First-principles data

| Compound | Symmetry | Theory | Estimated position of the lowest-energy 4f–5d absorption of trivalent cerium [eV] |
|---|---|---|---|
| yttrium scandium aluminium garnet | Ia-3d, no. 230 | PBEsol ΔSCF, scaled to measurement | 2.76 |